{"formula": "orthorhombic Li4P3", "sg": "Pnma, No. 62", "xc": "r²SCAN", "distance to the convex hull [meV per atom]": 7, "cohesive energy [eV atom⁻¹]": 3.01, "DOS at the Fermi level [per eV per atom]": 0.09, "band-structure Sommerfeld coefficient γ_band [mJ/(mol K²)]": 1.54, "ρ [g cm⁻³]": 1.82}
{"formula": "tetragonal Ti3NbN4", "sg": "I4/mmm, No. 139", "xc": "r2SCAN, harmonic, at constant volume", "molar heat capacity at constant volume at 298 K (harmonic, r²SCAN) [J/(mol K)]": 151.2}
{"formula": "Ru5Pt3", "sg": "P-6m2", "xc": "PBEsol+DMFT", "γ_el [mJ/(mol K²)]": 23.696}
{"formula": "cubic HfFe4Cu", "sg": "F-43m, No. 216", "xc": "r²SCAN", "distance to the convex hull [meV per atom]": 133, "cohesive energy [eV atom⁻¹]": 4.82, "DOS at the Fermi level [per eV per atom]": 0.38, "band-structure Sommerfeld coefficient γ_band [mJ/(mol K²)]": 5.40, "ρ [g cm⁻³]": 9.61, "formation energy with SOC [eV atom⁻¹]": -0.001}
{"formula": "Zn13Al2", "sg": "R-3m", "xc": "r²SCAN", "distance to the convex hull [meV per atom]": 89, "cohesive energy [eV atom⁻¹]": 1.67, "DOS at the Fermi level [per eV per atom]": 0.26, "band-structure Sommerfeld coefficient γ_band [mJ/(mol K²)]": 9.2, "ρ [g cm⁻³]": 6.03}
{"formula": "tetragonal EuBi2O4Cl", "sg": "P4/mmm, No. 123", "xc": "r²SCAN", "S_vib at 50 K [J/(mol K)]": 24.8, "S_vib at 100 K [J/(mol K)]": 72.8, "S_vib at 200 K [J/(mol K)]": 157.6, "S_vib at 298 K [J/(mol K)]": 221.6, "S_vib at 600 K [J/(mol K)]": 349.6, "S_vib at 1000 K [J/(mol K)]": 448.8}
{"formula": "K2ZnZrSe3S", "sg": "Pm", "xc": "r2SCAN+rVV10, harmonic, at constant volume", "molar heat capacity at constant volume at 298 K (harmonic, r²SCAN) [J/(mol K)]": 190.4}
{"formula": "zinc-blende InSb", "xc": "r2SCAN+rVV10", "S_vib at 50 K [J/(mol K)]": 17.2, "S_vib at 100 K [J/(mol K)]": 38.6, "S_vib at 200 K [J/(mol K)]": 68.4, "S_vib at 298 K [J/(mol K)]": 87.4, "S_vib at 600 K [J/(mol K)]": 121.6, "S_vib at 1000 K [J/(mol K)]": 147.0, "experiment": "standard entropy = 86.2 J/(mol K) (zincblende, 298 K)"}
{"formula": "tetragonal Ru5InSi4", "sg": "P4/mmm, No. 123", "xc": "r²SCAN", "distance to the convex hull [meV per atom]": 5, "cohesive energy [eV atom⁻¹]": 5.81, "DOS at the Fermi level [per eV per atom]": 0.20, "band-structure Sommerfeld coefficient γ_band [mJ/(mol K²)]": 4.8, "ρ [g cm⁻³]": 9.22}
{"formula": "CaPt5Sb", "sg": "R-3", "xc": "r²SCAN", "distance to the convex hull [meV per atom]": 30, "cohesive energy [eV atom⁻¹]": 5.31, "DOS at the Fermi level [per eV per atom]": 0.74, "band-structure Sommerfeld coefficient γ_band [mJ/(mol K²)]": 12.18, "ρ [g cm⁻³]": 14.73, "formation energy with SOC [eV atom⁻¹]": -0.554}
{"formula": "rhombohedral Ca13In6F43", "sg": "R3, No. 146", "xc": "r²SCAN", "distance to the convex hull [meV per atom]": 18, "cohesive energy [eV atom⁻¹]": 4.96, "DOS at the Fermi level [per eV per atom]": 0.11, "band-structure Sommerfeld coefficient γ_band [mJ/(mol K²)]": 15.5, "ρ [g cm⁻³]": 4.41}
{"formula": "monoclinic La2V2N3", "sg": "C2/m, No. 12", "xc": "r²SCAN", "distance to the convex hull [meV per atom]": 75, "cohesive energy [eV atom⁻¹]": 5.78, "DOS at the Fermi level [per eV per atom]": 0.49, "band-structure Sommerfeld coefficient γ_band [mJ/(mol K²)]": 8.05, "ρ [g cm⁻³]": 6.81}
{"formula": "HfO2", "sg": "R-3", "xc": "r2SCAN, harmonic, at constant volume", "molar heat capacity at constant volume at 298 K (harmonic, r²SCAN) [J/(mol K)]": 56.7, "experiment": "HfO2 (phase not stated): heat capacity = 60.3 J/(mol K) (298 K)"}
{"formula": "tetragonal Mn2FeIr9", "sg": "P4/mmm, No. 123", "xc": "r²SCAN", "distance to the convex hull [meV per atom]": 23, "cohesive energy [eV atom⁻¹]": 6.45, "DOS at the Fermi level [per eV per atom]": 0.84, "band-structure Sommerfeld coefficient γ_band [mJ/(mol K²)]": 23.8, "ρ [g cm⁻³]": 18.89, "formation energy with SOC [eV atom⁻¹]": -0.192}
{"formula": "monoclinic OsO3F2", "sg": "P21/c, No. 14", "xc": "r2SCAN+rVV10", "Cv (T = 50 K) [J/(mol K)]": 25.2, "Cv (T = 100 K) [J/(mol K)]": 52.8, "Cv (T = 200 K) [J/(mol K)]": 90.0, "Cv (T = 298 K) [J/(mol K)]": 109.2, "Cv (T = 600 K) [J/(mol K)]": 134.4, "Cv (T = 1000 K) [J/(mol K)]": 143.4}
{"formula": "Mn3Si", "sg": "Pm-3n", "case": "at 4 GPa", "xc": "PBEsol+DMFT", "γ_el [mJ/(mol K²)]": 31.664, "experiment": "Mn3Si (Fm-3m): Sommerfeld coefficient = 68.8 mJ/(mol K²) (roughly, at low temperatures, from the heat capacity, on a polycrystal)"}
{"formula": "PtS2O6F2", "sg": "P-3", "xc": "r2SCAN+rVV10", "Cv (T = 50 K) [J/(mol K)]": 54, "Cv (T = 100 K) [J/(mol K)]": 97, "Cv (T = 200 K) [J/(mol K)]": 148, "Cv (T = 298 K) [J/(mol K)]": 183, "Cv (T = 600 K) [J/(mol K)]": 236, "Cv (T = 1000 K) [J/(mol K)]": 258}
{"formula": "orthorhombic Cr2PtN", "sg": "Pmmn, No. 59", "xc": "r²SCAN", "distance to the convex hull [meV per atom]": 174, "cohesive energy [eV atom⁻¹]": 4.86, "DOS at the Fermi level [per eV per atom]": 0.37, "band-structure Sommerfeld coefficient γ_band [mJ/(mol K²)]": 3.52, "ρ [g cm⁻³]": 11.09, "formation energy with SOC [eV atom⁻¹]": -0.488}
{"formula": "Y2CoInC", "sg": "P4/mmm", "xc": "r²SCAN", "distance to the convex hull [meV per atom]": 89, "cohesive energy [eV atom⁻¹]": 5.02, "DOS at the Fermi level [per eV per atom]": 0.51, "band-structure Sommerfeld coefficient γ_band [mJ/(mol K²)]": 6.05, "ρ [g cm⁻³]": 6.21}
{"formula": "tetragonal RhZnAl2", "sg": "I-4m2, No. 119", "xc": "r²SCAN", "distance to the convex hull [meV per atom]": 86, "cohesive energy [eV atom⁻¹]": 4.10, "DOS at the Fermi level [per eV per atom]": 0.25, "band-structure Sommerfeld coefficient γ_band [mJ/(mol K²)]": 2.36, "ρ [g cm⁻³]": 6.65}
{"formula": "trigonal ZrNbMo", "sg": "P3m1, No. 156", "xc": "PBEsol+DMFT", "γ_el [mJ/(mol K²)]": 8.439}
{"formula": "cubic Pd2P", "sg": "Fm-3m, No. 225", "case": "using the Cu2P cell parameters", "xc": "PBEsol+DMFT", "γ_el [mJ/(mol K²)]": 3.849}
{"formula": "rhombohedral UAm6O12", "sg": "R-3, No. 148", "xc": "r²SCAN", "distance to the convex hull [meV per atom]": 0.0, "cohesive energy [eV atom⁻¹]": 6.17, "DOS at the Fermi level [per eV per atom]": 0.49, "band-structure Sommerfeld coefficient γ_band [mJ/(mol K²)]": 21.7, "ρ [g cm⁻³]": 10.9, "formation energy with SOC [eV atom⁻¹]": -3.431}
{"formula": "rhombohedral BiCr3(BO3)4", "sg": "R32, No. 155", "xc": "r2SCAN+U", "S_vib at 50 K [J/(mol K)]": 14, "S_vib at 100 K [J/(mol K)]": 58, "S_vib at 200 K [J/(mol K)]": 170, "S_vib at 298 K [J/(mol K)]": 278, "S_vib at 600 K [J/(mol K)]": 536, "S_vib at 1000 K [J/(mol K)]": 762}